Simulation summary

Crystal  Symmetry  Case  Method  Result  measured
hexagonal Ba₃SrCa₃  No. 191  -  DFT (r2SCAN)  energy above the convex hull 20 meV atom⁻¹; atomisation energy per atom 2.01 eV/atom; electronic DOS g(EF) 0.85 per eV per atom; band-structure Sommerfeld coefficient γ_band 14.00 mJ/(mol K²); crystal density 2.60 g cm⁻³  -
orthorhombic Mg₂AuAs  No. 38  -  DFT (r2SCAN)  energy above the convex hull 141 meV atom⁻¹; atomisation energy per atom 2.96 eV/atom; electronic DOS g(EF) 0.26 per eV per atom; band-structure Sommerfeld coefficient γ_band 2.44 mJ/(mol K²); crystal density 6.89 g cm⁻³; SOC-corrected formation energy -0.541 eV/atom  -
strontium vanadate fluorapatite (Sr₅V₃O₁₂F)  -  -  DFT (r2SCAN)  Cv(50 K) 94 J/(mol K); Cv(100 K) 216 J/(mol K); Cv(200 K) 344 J/(mol K); Cv(298 K) 407 J/(mol K); Cv(600 K) 483 J/(mol K); Cv(1000 K) 508 J/(mol K)  -
cubic La₄IrAg  No. 216  -  DFT (r2SCAN)  energy above the convex hull 13 meV atom⁻¹; atomisation energy per atom 4.73 eV/atom; electronic DOS g(EF) 1.02 per eV per atom; band-structure Sommerfeld coefficient γ_band 14.46 mJ/(mol K²); crystal density 7.98 g cm⁻³; SOC-corrected formation energy -0.437 eV/atom  -
tetragonal SrPd₄In₆  No. 121  -  DFT (r2SCAN)  energy above the convex hull 33 meV atom⁻¹; atomisation energy per atom 3.54 eV/atom; electronic DOS g(EF) 0.52 per eV per atom; band-structure Sommerfeld coefficient γ_band 13.6 mJ/(mol K²); crystal density 8.06 g cm⁻³  -
cubic TiFeCoSi  No. 216  (001) biaxial strain, ε = +0.75%  PBEsol+DMFT  Sommerfeld constant 23.108 mJ/(mol K²)  -
tetragonal SrLaMg₂  No. 123  -  DFT (r2SCAN)  energy above the convex hull 43 meV atom⁻¹; atomisation energy per atom 2.36 eV/atom; electronic DOS g(EF) 0.67 per eV per atom; band-structure Sommerfeld coefficient γ_band 6.36 mJ/(mol K²); crystal density 3.36 g cm⁻³  -
tetragonal NbGa₂Al  No. 119  -  DFT (r2SCAN)  energy above the convex hull 0.0 meV atom⁻¹; atomisation energy per atom 4.35 eV/atom; electronic DOS g(EF) 0.12 per eV per atom; band-structure Sommerfeld coefficient γ_band 1.12 mJ/(mol K²); crystal density 6.87 g cm⁻³  -
ε-Ag₃Sn  No. 59  -  DFT (r2SCAN)  energy above the convex hull 19 meV atom⁻¹; atomisation energy per atom 2.95 eV/atom; electronic DOS g(EF) 0.26 per eV per atom; band-structure Sommerfeld coefficient γ_band 2.48 mJ/(mol K²); crystal density 9.76 g cm⁻³; SOC-corrected formation energy 0.021 eV/atom  density 9.93 g/cm³ (Cu3Ti type (oP8)), formation enthalpy -16.8 kJ/mol (298 K)
HfRuRhGa  F-43m  -  PBEsol+DMFT  Sommerfeld constant 0.832 mJ/(mol K²)  -
PdSeS  P3m1  -  r2SCAN+rVV10  energy above the convex hull 51 meV atom⁻¹; atomisation energy per atom 3.69 eV/atom; electronic DOS g(EF) 0.35 per eV per atom; band-structure Sommerfeld coefficient γ_band 2.46 mJ/(mol K²); crystal density 6.49 g cm⁻³  -
orthorhombic Ti₂In  No. 63  -  DFT (r2SCAN)  energy above the convex hull 0.0 meV atom⁻¹; atomisation energy per atom 4.14 eV/atom; electronic DOS g(EF) 0.53 per eV per atom; band-structure Sommerfeld coefficient γ_band 3.72 mJ/(mol K²); crystal density 6.24 g cm⁻³  -
trigonal LiBaCu₂P₂  No. 164  -  DFT (r2SCAN)  energy above the convex hull 21 meV atom⁻¹; atomisation energy per atom 3.73 eV/atom; electronic DOS g(EF) 0.41 per eV per atom; band-structure Sommerfeld coefficient γ_band 5.76 mJ/(mol K²); crystal density 5.23 g cm⁻³  -
Cu₅Zn₈ with 5/10 of the Cu sublattice occupied by Ni and 5/16 of the Zn sublattice by In  -  -  DFT (r2SCAN)  ΔV/V on formation from the elements -8.84 %; enthalpy of formation from the elements -0.137 eV/atom; energy with respect to the most stable combination of other phases 0.035 eV/atom  -
rhombohedral TiCrC₂  No. 166  double counting: fixed, bands: r2scan, kelvin: 600  r2SCAN+DMFT at 600 K with a fixed double counting  DMFT magnetic-ion character of the band-edge states (lesser of the two edge values, 0 if there is no gap or a broad band defines it) 0.00 %; electronic heat capacity coefficient by DMFT 6.44 mJ/(mol K²)  -
alpha-diboron trioxide (B2O3)  No. 152  -  DFT (r2SCAN)  vibrational entropy at 50 K 2.0 J/(mol K); vibrational entropy at 100 K 11.5 J/(mol K); vibrational entropy at 200 K 33.5 J/(mol K); vibrational entropy at 298 K 54.5 J/(mol K); vibrational entropy at 600 K 109.0 J/(mol K); vibrational entropy at 1000 K 162.0 J/(mol K)  standard entropy 54 J/(mol K) (298.15 K, evaluated compilation)